Computed values

Q: What does r2SCAN+rVV10 give for a hexagonal Ti(0001)/hexagonal Zr(0001) junction?
A: The ideal work of separation is 4.03 J/m2, the shortest interatomic distance across the interface is 2.75 angstrom and the ΔΦ (Ti relative to Zr) is 0.422 eV.

Q: What does r2SCAN+rVV10 give for monoclinic Cr1 Te6 V2 in #12?
A: The volume is 26.5 Å³/atom.

Q: What does r²SCAN give for EuIr4In2Ge4 in I-42m (remark: without LO-TO splitting)?
A: The maximum zone-center phonon frequency (no LO-TO splitting) is 301 cm^-1.

Q: What does r2SCAN+rVV10 give for monoclinic Ag1 Cd2 Ga1 S2 Se2 in #8?
A: The E$_{hull}$ is 84 meV per atom, the cohesive energy E$_{c}$ is 3.14 eV atom⁻¹ and the calculated density is 5.26 g/cm3.

Q: What does r2SCAN+rVV10 give for tetragonal Sc4 Sn1 Te3 in #139?
A: The reflectance at a wavelength of 450 nm is 36 %, the reflectance at a wavelength of 550 nm is 37 %, the reflectance at a wavelength of 633 nm is 38 % and the reflectance at a wavelength of 650 nm is 38 %.

Q: What does HSE06 give for tetragonal Co1 Fe1 Ga2 Ir2 Zr2 in #115?
A: The DOS within ~0.2 eV of E$_{F}$ is 0.125 states/eV per atom, the spin polarisation near the Fermi level is 96.96 %, the Hill shear modulus is 95.96 GPa, the aggregate Young's modulus Y (VRH) is 247.3 GPa, the single-crystal elastic constant C11 is 336.0 GPa and the single-crystal elastic constant C12 is 102.5 GPa.

Q: What does r²SCAN give for a (0 0 1) slab of LuAlO$_{3}$ perovskite (outermost layer 2 O, subsurface O, from the bulk band edges)?
A: The surface electron affinity is 0.10 eV.

Task: estimate the r²SCAN result for cubic Al1 Mg1 Ni2 in #225.
Answer: unscreened intraband plasma energy 6.98 eV, lowest plasmon excitation energy 16.00 eV, Q$_{LSP}$ (−ε′/ε″) at 633 nm 0.33, solar absorptance of an opaque sample 37 %, luminous transmittance of a 10 nm thick film 41 % and avg. Im ε$_{inter}$ for λ from 800 to 2500 nm 7.5

Q: What does HSE06 give for MgBeO2 in I-42d?
A: The theoretical E$_{g}$ (direct) is 6.51 eV.

Task: estimate the r2SCAN shifted to the HSE06 gap result for monoclinic Cl3 N1 Np2 in #12.
Answer: refractive index at 589 nm for light polarized at 32° to b 2.35, 589 nm refractive index along an indicatrix axis inclined at 21° to a 2.61 and index of refraction at 589 nm for light polarized 49° from the c-axis 2.92

Task: estimate the HSE06 result for triclinic C$_{14}$H$_{11}$IN$_{2}$S in #2.
Answer: theoretical band-gap energy 3.37 eV

Task: estimate the r2SCAN+rVV10 result for rhombohedral H6 Na2 O6 Pb1 in #148.
Answer: electron effective mass for density of states calculations 0.54 mₑ, CB effective density of states at 300 K 1e+19 per cm³, energy separation to the next conduction band 4.50 eV, hole effective mass 6.0 mₑ, density of states effective mass of holes 18 mₑ and N$_{V}$ (300 K) 1.8e+21 per cm³

Q: What does r²SCAN give for AlBP2 in P3m1?
A: The a is 3.508 angstrom, the c is 5.988 angstrom, the calculated density is 2.595 g/cm3, the mean nearest-neighbor separation is 2.088 angstrom, the smallest first-neighbour distance of aluminum is 2.260 angstrom and the maximum distance from Al to its first-shell neighbors is 2.373 angstrom.

Task: estimate the r²SCAN result for BiHfGe2O8 in I-4m2.
Answer: reflectance at a wavelength of 450 nm 13 %, reflectance at a wavelength of 550 nm 14 %, reflectance at a wavelength of 633 nm 14 % and reflectance at a wavelength of 650 nm 13 %

Q: What does r²SCAN give for orthorhombic Al1 Mn2 Pt5 in #55?
A: The main component V$_{zz}$ of the EFG tensor at Mn is 1.07 ×10²¹ V/m², the electric field gradient asymmetry η at the manganese nucleus is 0.34, the Mn quadrupolar coupling magnitude is 8.51 MHz, the Mn NQR frequency ν$_{NQR}$ (highest line) is 2.50 MHz, the main component V$_{zz}$ of the EFG tensor at Al is 1.69 ×10²¹ V/m² and the electric field gradient asymmetry η at the aluminum nucleus is 0.06.

Task: estimate the HSE06 result for a (1 1 0) slab of tetragonal Mo1 Ta3 W4 in #123 (thickness t = 4.5 Å).
Answer: theoretical band-gap energy 0.00 eV

Task: estimate the r²SCAN result for orthorhombic Pd1 Pt5 in #65.
Answer: single-crystal elastic constant C11 410 GPa, single-crystal elastic constant C12 116 GPa, single-crystal elastic constant C13 185 GPa, single-crystal elastic constant C22 405 GPa, single-crystal elastic constant C23 184 GPa and single-crystal elastic constant C33 475 GPa

Q: What does r²SCAN give for hexagonal Hf1 Si1 Ti1 in #189?
A: The shear modulus μ is 97.0 GPa, the elastic modulus is 240 GPa, the Poisson's coefficient ν is 0.24, the calculated density is 8.23 g/cm3, the bulk modulus B is 150 GPa and the universal elastic anisotropy index is 0.44.

Task: estimate the r2SCAN+rVV10 result for rhombohedral Ge2 S1 Se1 in #160.
Answer: E$_{hull}$ 96 meV per atom, cohesive energy E$_{c}$ 3.65 eV atom⁻¹ and calculated density 4.27 g/cm3

Task: estimate the r²SCAN result for InWN3 in Cmme.
Answer: shear modulus μ 25 GPa and elastic modulus 71 GPa

Q: What does r²SCAN give for monoclinic Ca2 Ho1 O6 Ta1 in #14?
A: The Raman shift of the strongest line is 794 cm^-1, the Raman peak area percent (strongest line) is 21, the scattering efficiency of the most intense Raman band is 58 ×10⁻⁹ per cm per sr, the differential Raman cross section per unit volume summed over all lines is 280 ×10⁻⁹ per cm per sr and the directionally averaged high-frequency permittivity is 4.08.

Task: estimate the r²SCAN result for Ca3C3Se in P-6m2 (remark: signs depend on the cell's orientation).
Answer: ionic Pockels coefficient r22 0.25 pm/V

Task: estimate the r²SCAN result for L10 NiFe in P4/mmm (remark: not the ground state).
Answer: volume 11.2 Å³/atom
In the lab, it shows a volume of 11.49 Å³/atom (diffraction).

Task: estimate the r²SCAN result for ScMn6Ge6 in Immm.
Answer: main component V$_{zz}$ of the EFG tensor at Sc -2.03 ×10²¹ V/m², electric field gradient asymmetry η at the scandium nucleus 0.13, Sc quadrupolar coupling magnitude 10.8 MHz and Sc NQR frequency ν$_{NQR}$ (highest line) 2.32 MHz

Q: What does r2SCAN+SOC give for Pb substituting for Zr in cubic ZrC (substitution level 1/16)?
A: The DOS within ~0.4 eV of E$_{F}$ is 0.189 states/eV per atom.

Q: What does HSE06 give for S on O's site in amorphous ZrO2 (mean over sites) (remark: this method missed its lab check; a learned potential made the glass)?
A: The unrelaxed charge transition level from E$_{VBM}$, 0 → +1 in the 0 geometry is 0.63 eV, the E$_{c}$ − E$_{vert}$(0→+1) is 4.57 eV, the unrelaxed charge transition level from E$_{VBM}$, -1 → 0 in the -1 geometry is 3.65 eV and the E$_{c}$ − E$_{vert}$(-1→0) is 1.52 eV.

Q: What does r²SCAN give for tetragonal Ba2 Br1 In1 O3 in #129?
A: The conduction-band Fröhlich electron–phonon coupling constant is 2.47, the electron-polaron binding energy E$_{b}$ is 91 meV, the e⁻ polaron eff. mass is 0.60 mₑ, the Fröhlich polaron coupling constant for holes is 4.51, the hole polaron stabilization energy is 171 meV and the average LO phonon energy is 36 meV.

Q: What does r2SCAN+rVV10 give for monoclinic La1 S6 Sn3 in #11?
A: The Drude plasma energy ħΩ_p is 1.40 eV, the root-mean-square Fermi velocity is 2.11 ×10⁵ m/s, the ρλ is 58.6 ×10⁻¹⁶ Ω m², the lowest Drude plasma frequency is 0.92 eV, the ω$_{p}$,max is 1.75 eV and the figure of merit ρλ along the optimal transport axis is 41.3 ×10⁻¹⁶ Ω m².

Q: What does optB86b-vdW give for tetragonal Ge2 Hf1 Sb2 Zr1 in #99 (same cell size and shape as ZrNbGe$_{2}$Sb$_{2}$)?
A: The DOS within ~0.2 eV of E$_{F}$ is 0.335 states/eV per atom.

Q: What does r2SCAN+rVV10 give for a (01$\bar{1}$2) slab of rhombohedral C3 In2 N6 in #167?
A: The surface ionization energy is 6.64 eV.

Q: What does r²SCAN give for monoclinic Ca3 Hf1 N6 Zr2 in #12 (at T = 600 K)?
A: The heat-carrier mean free path (median) is 5.3 nm, the median v$_{g}$ of heat-carrying phonons is 3.7 km/s and the median τ of heat-carrying phonons is 1.8 ps.

Q: What does HSE06 give for monoclinic Bi1 O7 P2 in #14?
A: The theoretical band-gap energy is 0.00 eV.